Calculated properties

r2SCAN+rVV10 predicts that Ag2SO4(011) covered by PbS(110), fit 2 has a work per unit area to separate the interface into two free surfaces of 1.15 J m-2, a shortest interfacial contact distance of 2.52 angstrom and a potential step due to the interface dipole of -0.943 eV.

r2SCAN meta-GGA predicts that intermetallic Hf2MnRh (space group Fm-3m, No. 225) has an Im ε_inter at ħω = 3 eV of 19 and an Im ε_inter at ħω = 5 eV of 11.

r2SCAN meta-GGA predicts that Cu2Ga2STe3 (space group C2) has a hole conductivity effective mass (directional harmonic mean) of 0.243 m_0.

HSE06 hybrid DFT gives Al on Be's site in BeSnAsP (space group I212121) an E(+1/0) - E_VBM of 1.35 eV and an E_CBM - E(+1/0) of 0.03 eV.

HSE06 hybrid DFT gives CsCuI2 (cesium copper iodide) (space group P4/nmm, No. 129) (remark: without LO-TO splitting) a top zone-centre optical mode of 151 cm⁻¹.

r2SCAN+U predicts that the BaCo2O8P2(01-12) surface (space group R-3, No. 148) (outermost layer O, subsurface Co, from the bulk band edges) has a surface ionisation energy of 6.1 eV.

DD-PBE0 predicts that tetragonal GeS2 (space group I-42d, No. 122) has a theoretical E_g of 3.7 eV. Measurements on GeS2 (phase not stated) find a band gap of 3.4 eV.

GGA-PBEsol gives VSe2 (vanadium selenide) (space group P6_3/mmc, No. 194) (on the lattice of VS2) a mean density of states in a window of roughly ±0.2 eV centred on E_F of 0.739 states/eV per atom, a spin polarization around the Fermi energy of -13.42 % and a max. atomic spin moment m_s of 0.451 μ_B.

GGA-PBEsol gives a (10-10)-oriented surface of Ni6Zn2Ge (nickel zinc germanide) (space group P-62m, No. 189) (5.9 Å film) a surface formation energy of 2.0 J m-2.

GGA-PBEsol gives ε1-Cu3Ge (space group Pmmn, No. 59) (+3% biaxial strain in the (010) plane, other dimensions held) a mean density of states in a window of roughly ±0.2 eV centred on E_F of 0.293 states/eV per atom, an E(ε) − E(0) of 20.21 meV per atom and a mean in-plane stress σ_∥ (positive = tensile) of 8.162 GPa.

r2SCAN+U predicts that Li4PbFeO6 (lithium lead iron oxide) (space group C2, No. 5) has an electron effective mass at 5° from the a axis of 2.8 m_0, an electron effective mass along a direction 5° from the reciprocal axis c* of 3.1 m_0 and an electron mass parallel to the b-axis of 4.8 m_0.

r2SCAN meta-GGA predicts that a dilute Mo solute in Mn3Al9Si (space group P63/mmc) (remark: it replaces Mn) has a dissolution energy at saturation of 0.87 eV, a solute misfit volume of 9.7 Å³ per solute atom and a solute magnetic moment of 0.1 μ_B.

r2SCAN meta-GGA gives Y3Pt12Sb (yttrium platinum antimonide) (space group P4/mmm, No. 123) a bulk modulus B_0 of 192 GPa.

r2SCAN+rVV10 gives K2Np2HfSe6 (potassium neptunium hafnium selenide) (space group C2/m, No. 12) a VB effective density of states at 300 K of 2.2e+19 per cm³, a splitting between the top valence band and the next same-spin band of 0.00 eV and a separation of the valence-band edges of the two spin channels of 1.58 eV.

r2SCAN+rVV10 predicts that ReH7C2O5 (space group P-1, No. 2) has a formation energy relative to the convex hull of 192 meV per atom, a cohesive energy of the solid of 4.41 eV/atom, a crystallographic density D_x of 3.70 g cm⁻³ and a formation energy E_f calculated with spin–orbit coupling (SOC) of -0.806 eV/atom.

r2SCAN meta-GGA predicts that Ba4Cr2NbS9 (space group P321) has a magnetization M of 0.1 μB/atom.

r2SCAN meta-GGA predicts that CmCoH4 (space group Cmcm, No. 63) has a total magnetic moment of 0.00 μB per formula unit.

r2SCAN meta-GGA predicts that Zr4PtCu (space group I422) has a mean density of states in a window of roughly ±0.2 eV centred on E_F of 0.984 states/eV per atom.

r2SCAN+SOC gives intermetallic BaCoGa (space group P2_1/m, No. 11) an orbital moment μ_L of Co for b-axis magnetisation of 0.070 μ_B.

r2SCAN meta-GGA gives SrCuAu4In2 (space group R-3m) a real part of the dielectric function at 633 nm of -11 and an imaginary permittivity ε″ at 633 nm of 20.

r2SCAN+rVV10 and r2SCAN gives HgCd2Se3 (space group Cc) (remark: signs depend on the cell's orientation) an e11 component of the piezoelectric stress tensor of 0.21 C/m2, an e12 component of the piezoelectric stress tensor of -0.22 C/m2, an e13 component of the piezoelectric stress tensor of 0.01 C/m2, an e15 component of the piezoelectric stress tensor of 0.15 C/m2, an e24 component of the piezoelectric stress tensor of 0.15 C/m2 and an e26 component of the piezoelectric stress tensor of -0.20 C/m2.

r2SCAN meta-GGA predicts that Y2GaGe (yttrium gallium germanide) (space group P2_1/m, No. 11) has a mean net atomic charge of Y from Bader analysis of 1.55 e, a mean net atomic charge of Ga from Bader analysis of -1.36 e and a mean net atomic charge of Ge from Bader analysis of -1.73 e.

r2SCAN+U predicts that F2Mn3NpO6 (space group C2/m, No. 12) has a magnetization M of 1.2 μB/atom.

r2SCAN meta-GGA predicts that Rb3Cu2ZnF9 (rubidium copper zinc fluoride) (space group Cmcm, No. 63) has a formation enthalpy of -2.5 eV/atom.

HSE06+SOC gives valence-band holes in AsBeGeP (space group Cc, No. 9) a highest power factor normalised by the relaxation time at 300 K of 9.1 ×10¹⁰ W/(m K² s), a highest power factor normalised by the relaxation time at 600 K of 32 ×10¹⁰ W/(m K² s) and a highest power factor normalised by the relaxation time at 900 K of 62 ×10¹⁰ W/(m K² s).

r2SCAN meta-GGA predicts that ScPd4Cu (space group Cmmm) has a CIELAB lightness of 79, an a* of -1, a CIELAB b* (+ yellow, − blue) of -2 and a CIELAB chroma C* of 2.

r2SCAN+rVV10 gives Sr3Ti2O7(001) covered by LuMg(100) (remark: this method failed a lab check: work of separation) a work per unit area to separate the interface into two free surfaces of 1.77 J m-2.

r2SCAN+rVV10 gives amorphous 82.4HfO2-17.6Nb2O5 (mol%) (remark: a learned potential made the glass) a mass density ρ_m of 7.81 g cm⁻³.

mBJ predicts that Rb4SSe (space group R-3m) has a theoretical lowest direct band-gap energy E_dir of 4.336 eV.

r2SCAN with HSE06's opening gives amorphous SiO2/largely crystalline HfO2 with a mixed oxide layer of 50% Ca and 50% Ce at 10.9×10¹⁴ cations/cm² (remark: a learned potential made the glass; this method failed its lab check) a theoretical slab band-gap energy of 2.714 eV.

r2SCAN meta-GGA predicts that Ag2BeGeSe4 (space group I-4, No. 82) has a maximum phonon frequency of 482 cm⁻¹, a highest long-wavelength LO phonon frequency ω_LO of 480 cm⁻¹, an arithmetic mean of the phonon frequencies of 173 cm⁻¹, a Debye temperature from the mean lattice vibrational frequency of 332 K, a width of the largest phonon bandgap of 145 cm⁻¹ and a phonon zero-point energy E_ZP of 32.1 meV per atom.

r2SCAN+D4 gives ω-Zr (space group P6/mmm) a shear elastic modulus of 50 GPa and an elastic modulus of 127 GPa. In experiments on it, the shear modulus is 45.1 GPa (ultrasonic interferometry at 6.9-10.9 GPa) and the Young's modulus is 118.3 GPa (ultrasonic velocities).